DFT results

C3 Cu2 N3 Ni1 (space group Cmc2₁) / DFT (r2SCAN) / largest atom-resolved magnetic moment: 0.89 Bohr magnetons / saturation magnetic polarisation Js: 0.00 T / E(lowest non-FM order) − E(FM): -5 meV per magnetic atom
Ba2FeO4 (space group Cmce) / r²SCAN+U / largest atom-resolved magnetic moment: 3.37 Bohr magnetons / saturation magnetic polarisation Js: 0.44 T / E(lowest non-FM order) − E(FM): 1 meV per magnetic atom
Cl3 Fe1 Hf1 I3 (space group Pmn2₁) / r²SCAN+rVV10 / largest atom-resolved magnetic moment: 3.51 Bohr magnetons / saturation magnetic polarisation Js: 0.00 T / E(lowest non-FM order) − E(FM): -9 meV per magnetic atom
Cu1 Mn4 P4 Rb3 (space group Amm2) / DFT (r2SCAN) / largest atom-resolved magnetic moment: 4.02 Bohr magnetons / saturation magnetic polarisation Js: 0.00 T / abs(P(EF)): 82 % / E(lowest non-FM order) − E(FM): -280 meV per magnetic atom
Cu3 Mn1 O5 (space group C2/m) / DFT (r2SCAN) / largest atom-resolved magnetic moment: 2.49 Bohr magnetons / saturation magnetic polarisation Js: 0.50 T / E(lowest non-FM order) − E(FM): 8.8 meV per magnetic atom
M'-GdTaO₄ / DFT (r2SCAN) / largest atom-resolved magnetic moment: 6.87 Bohr magnetons / saturation magnetic polarisation Js: 0.00 T / E(lowest non-FM order) − E(FM): -1 meV per magnetic atom [observed: GdTaO4 (C2/c): saturation moment per atom = 1.147 μB (powder, saturating magnetisation at 2 K and 9 T)]
triple perovskite Ba₃NiNb₂O₉ / r²SCAN+U / largest atom-resolved magnetic moment: 1.73 Bohr magnetons / saturation magnetic polarisation Js: 0.00 T / E(lowest non-FM order) − E(FM): -2 meV per magnetic atom [observed: ordered moment = 1.81 μB (for Ni, 2 K, neutron powder diffraction), saturation moment per atom = 0.1467 μB (polycrystal, in a saturating field, 1.4 K, high-field DC magnetization)]
Ba1 C2 Co1 Na1 (space group P3m1) / DFT (r2SCAN) / largest atom-resolved magnetic moment: 0.94 Bohr magnetons / saturation magnetic polarisation Js: 0.00 T / abs(P(EF)): 0.0 % / E(lowest non-FM order) − E(FM): -37 meV per magnetic atom
F5 Mo1 V1 (space group C2/c) / r²SCAN+U / largest atom-resolved magnetic moment: 2.23 Bohr magnetons / saturation magnetic polarisation Js: 0.00 T / E(lowest non-FM order) − E(FM): -7 meV per magnetic atom
Be1 Fe3 Ge2 Ti3 (space group P-62m) / DFT (r2SCAN) / largest atom-resolved magnetic moment: 2.24 Bohr magnetons / saturation magnetic polarisation Js: 0.00 T / abs(P(EF)): 0.0 % / E(lowest non-FM order) − E(FM): -5.8 meV per magnetic atom
As4 Cu2 Mn2 Sr3 (space group Immm) / DFT (r2SCAN) / largest atom-resolved magnetic moment: 3.90 Bohr magnetons / saturation magnetic polarisation Js: 0.00 T / abs(P(EF)): 0.0 % / E(lowest non-FM order) − E(FM): -283 meV per magnetic atom
Li3 Mo4 O11 V2 (space group C2/m) / r²SCAN+U+rVV10 / largest atom-resolved magnetic moment: 1.55 Bohr magnetons / saturation magnetic polarisation Js: 0.00 T / abs(P(EF)): 0.0 % / E(lowest non-FM order) − E(FM): -94 meV per magnetic atom
B4 Eu1 Re2 Ru2 (space group P-4) / DFT-PBE / largest atom-resolved magnetic moment: 6.54 Bohr magnetons / saturation magnetic polarisation Js: 0.00 T / abs(P(EF)): 0.0 % / E(lowest non-FM order) − E(FM): -6 meV per magnetic atom
EuCdPb (space group P63mc) / DFT (r2SCAN) / largest atom-resolved magnetic moment: 6.91 Bohr magnetons / saturation magnetic polarisation Js: 0.94 T / abs(P(EF)): 60 % / E(lowest non-FM order) − E(FM): 1 meV per magnetic atom
O7 V3 (space group Cc) / r²SCAN+U / largest atom-resolved magnetic moment: 0.66 Bohr magnetons / saturation magnetic polarisation Js: 0.12 T / E(lowest non-FM order) − E(FM): 2.2 meV per magnetic atom
Ba2 Eu1 O6 Ta1 (space group R-3) / DFT (r2SCAN) / largest atom-resolved magnetic moment: 5.92 Bohr magnetons / saturation magnetic polarisation Js: 0.00 T / E(lowest non-FM order) − E(FM): -7 meV per magnetic atom
Al1 Nb2 Pt1 (space group F-43m) / DFT (r2SCAN) / largest atom-resolved magnetic moment: 0.46 Bohr magnetons / saturation magnetic polarisation Js: 0.16 T / abs(P(EF)): 76 % / E(lowest non-FM order) − E(FM): 23.5 meV per magnetic atom
Li1 O6 V3 (space group Pnnm) / DFT (r2SCAN) / largest atom-resolved magnetic moment: 1.11 Bohr magnetons / saturation magnetic polarisation Js: 0.50 T / abs(P(EF)): 100 % / E(lowest non-FM order) − E(FM): 97 meV per magnetic atom
F5 Li2 Mo1 N1 (space group P-1) / DFT (r2SCAN) / largest atom-resolved magnetic moment: 0.80 Bohr magnetons / saturation magnetic polarisation Js: 0.00 T / E(lowest non-FM order) − E(FM): -71 meV per magnetic atom
Eu3 Ga8 (space group Immm) / DFT-PBE / largest atom-resolved magnetic moment: 6.77 Bohr magnetons / saturation magnetic polarisation Js: 0.99 T / abs(P(EF)): 41 % / E(lowest non-FM order) − E(FM): 4 meV per magnetic atom
Fe2 H2 In2 O7 (space group P-3m1) / DFT (r2SCAN) / largest atom-resolved magnetic moment: 3.48 Bohr magnetons / saturation magnetic polarisation Js: 0.00 T / E(lowest non-FM order) − E(FM): -386 meV per magnetic atom
MnV3(OH)12 (space group P1) / r²SCAN+U+rVV10 / largest atom-resolved magnetic moment: 4.08 Bohr magnetons / saturation magnetic polarisation Js: 0.55 T / E(lowest non-FM order) − E(FM): 3 meV per magnetic atom
Ca4 Fe4 O11 (space group P1) / DFT (r2SCAN) / largest atom-resolved magnetic moment: 3.61 Bohr magnetons / saturation magnetic polarisation Js: 0.43 T / abs(P(EF)): 9 % / E(lowest non-FM order) − E(FM): -143.5 meV per magnetic atom
VOsP (space group Pnma) / DFT (r2SCAN) / largest atom-resolved magnetic moment: 1.65 Bohr magnetons / saturation magnetic polarisation Js: 0.00 T / abs(P(EF)): 0.0 % / E(lowest non-FM order) − E(FM): -88 meV per magnetic atom